[PBEsol] Mg1 O4 S1 (#141): frequency of the lowest Γ-point optical mode (negative values denote imaginary frequencies) = 99.03 1/cm, coefficient of linear expansion at 300 K averaged over the three principal axes = 15.68 ×10⁻⁶ K⁻¹, linear thermal expansivity normal to the c-axis at 300 K = 21.12 ×10⁻⁶ K⁻¹, CTE ∥ c at 300 K = 4.802 ×10⁻⁶ K⁻¹, heat-capacity-weighted average of the mode Grüneisen parameters at 300 K = 1.529, isobaric heat capacity Cp at T = 300 K = 100.44 J/(mol K); vs measured: Mg1 O4 S1 (Cmcm): linear thermal expansion coefficient = 12.5 10⁻⁶/K (300 K, neutron powder diffraction), linear thermal expansion coefficient = 24.3 10⁻⁶/K (along c, 300 K, neutron powder diffraction); Mg1 O4 S1 (phase not stated): heat capacity = 23.06 cal/(mol K) (298 K)
[PBEsol] Ni1 Si4 Ta1 (#166): S(298.15 K) = 150.12 J/(mol K)
[r2SCAN] Ti2Se (Pnnm): ΔE_hull = 0.0 meV per atom, E_coh = 4.89 eV per atom, density of states at the Fermi energy = 0.63 per eV per atom, unenhanced Sommerfeld coefficient γ = 4.44 mJ/(mol K²), D_calc = 5.96 g cm⁻³
[r2SCAN+U+rVV10] H2 O3 V1 (#15): lattice vibrational entropy at 50 K = 2.4 J/(mol K), lattice vibrational entropy at 100 K = 12.6 J/(mol K), lattice vibrational entropy at 200 K = 40.8 J/(mol K), lattice vibrational entropy at 298 K = 67.8 J/(mol K), lattice vibrational entropy at 600 K = 135.6 J/(mol K), lattice vibrational entropy at 1000 K = 196.8 J/(mol K)